First-principles data

Crystal & Space group & System & Functional & Remark & Result & experimental value \\
\hline
hexagonal LaCo3Ni2 & P6/mmm & double counting: fixed, kelvin: 600 & PBEsol+DMFT at 600 K with a fixed double counting, paramagnetic & - & Eg (DMFT, paramagnetic) 0.0 eV; mass enhancement m*/m from DFT+DMFT 2.2; γ_DMFT per f.u. 95.7 mJ/(mol K²); maximum single-axis long-lived local moment of the paramagnetic phase from DMFT 0.8 Bohr magnetons; largest equal-time local moment along one axis in DMFT 1.61 Bohr magnetons & - \\
Ru3Rh3Ge8 & C2 & - & GGA-PBEsol & - & density 9.11 g/cm3; electronic DOS g(EF) 0.44 per eV per atom & - \\
monoclinic MgGeTe3 & Pm & -1.2% biaxial strain in the (001) plane & PBE0 & doubtful: the step to a band edge, which was taken from another method's bands, may not hold here & calculated Eg (direct) 1.540 eV & - \\
tetragonal KLiO & P4/nmm & - & r²SCAN & - & density 2.65 g/cm3; energy relative to the most stable decomposition products 18 meV/atom; E_coh 3.31 eV/atom & - \\
triclinic Na3Hg6Sn4F23 & P1 & - & an independent-particle absorption spectrum (r2SCAN, shifted to HSE06's gap) & - & birefringence value (Δn) at λ = 589 nm 0.627; refractive index n (λ = 589 nm) 1.88; calculated absorption onset relative to the band gap 0.19 eV & - \\
tetragonal Pd3CuH2 & P-4m2 & - & r²SCAN & - & density 10.06 g/cm3; energy relative to the most stable decomposition products 0 meV/atom; E_coh 3.59 eV/atom; electronic DOS g(EF) 0.24 per eV per atom & - \\
monoclinic CsNbO3 & P2_1/c & - & r²SCAN & - & volume 19.0 Å^3/atom & volume 18.67 Å³/atom (diffraction) \\
antifluorite Rb2S & - & +2.25% uniaxial strain along [001] & PBE+D4 & - & calculated Eg (direct) 2.336 eV & - \\
tetragonal Ti2Cd & I4/mmm & - & GGA-PBEsol & - & near-Fermi-level density of states (DOS, window half-width ≈ 0.2 eV) 0.631 states/eV per atom; mean carrier speed at the Fermi energy 2.872 10⁵ m/s; Drude plasma energy ħω_p averaged over directions 3.382 eV; free-carrier plasma energy in the ab plane 3.476 eV; ωp ∥ c 3.185 eV; ⟨ρλ⟩ (orientational average) 16.25 10⁻¹⁶ Ω m² & - \\
rhombohedral Sr3YRhO6 & R-3c & - & Boltzmann equation in r2SCAN & - & fractional contribution of intermode tunnelling to κph at room temperature from the phonon Boltzmann equation in r2SCAN 8 %; average κL (r2SCAN, 300 K) 6 W/m·K; κL,max/κL,min at room temperature (r2SCAN, BTE) 1.79; lattice thermal conductivity along the least conductive direction at room temperature (BTE, r2SCAN) 4.74 W/m·K; mean relative phonon linewidth at room temperature (BTE, r2SCAN) 1.6 % & - \\
Ta2ReSbS6 & C2/m & - & optB86b-vdW & - & density 7.14 g/cm3; energy relative to the most stable decomposition products 13 meV/atom; electronic DOS g(EF) 0.02 per eV per atom & - \\
monoclinic Cs2Cu(SH)S & P2_1/m & - & r2SCAN+rVV10 & - & density 3.73 g/cm3; energy relative to the most stable decomposition products 24 meV/atom; E_coh 3.27 eV/atom & - \\
orthorhombic TaNiBe & Cmcm & - & r²SCAN & - & density 11.49 g/cm3; E_coh 5.76 eV/atom; electronic DOS g(EF) 0.674 per eV per atom & - \\
tetragonal BaSbF & P4/nmm & - & r2SCAN+rVV10 & - & energy width of the hyperbolic regime 2.22 eV; chroma C* 15; CIELAB lightness 81; a* value 3; b* 14; smallest principal plasma frequency ħω_p 0.46 eV & - \\
KBeB3C2 & P212121 & - & HSE & - & calculated Eg 1.62 eV & - \\
Ag16O5 & P-42m & - & r²SCAN & - & total magnetic moment per atom 0.00 μB per atom & - \\
B2 MgY & Pm-3m & +0.8% uniaxial strain along [110] & CHGNet 0.3.0 (machine-learned potential) & - & strain energy per atom 0.132 meV/atom; uniaxial stress σ (positive in tension) 0.201 GPa & - \\
orthorhombic Cs2CrO3 & Cmcm & - & r2SCAN+U & - & max. atomic moment 1.42 Bohr magnetons; magnetization 0.00 T; ferromagnetic stabilization energy relative to the lowest competing magnetic order -69 meV per magnetic atom & - \\
A15 Zr3Sn & Pm-3n & - & GGA-PBE & - & ΔEf -0.36 eV/atom & - \\
zinc-blende CdS & F-43m & at 8 GPa & GGA-PBE & - & calculated Eg 1.28 eV & CdS (sphalerite, F-43m) at ambient pressure: band gap 2.42 eV (298 K) \\
AuIn2 & Fm-3m & +2% uniaxial strain along [110], other dimensions held & GGA-PBEsol & - & bulk resistivity at room temperature 8.2 micro-ohm cm & unstrained AuIn2 (Fm-3m): resistivity 8 μΩ cm (295 K, quoted from Jan et al.) \\
KZr3C2O2 & R-3m & wavelength: 633, thickness: 10 & r²SCAN & - & smallest principal plasma frequency ħω_p 0.32 eV; optical transmission window width above the lowest-energy plasmon 0.06 eV; optical reflectance for 633 nm light 38 %; plasmonic figure of merit −ε′/ε″ at 633 nm 0.00; CIELAB lightness 63; a* value 6 & - \\
Rb2Pt3Se4 & Fmmm & - & DD-r2SCANH with spin-orbit coupling & - & calculated Eg 2.06 eV & - \\
Ge2Si & I41/amd & - & GGA-PBEsol & - & cell length a 3.948 Å; c-axis length 16.74 Å; density 4.414 g/cm3; ⟨dNN⟩ 2.403 Å & - \\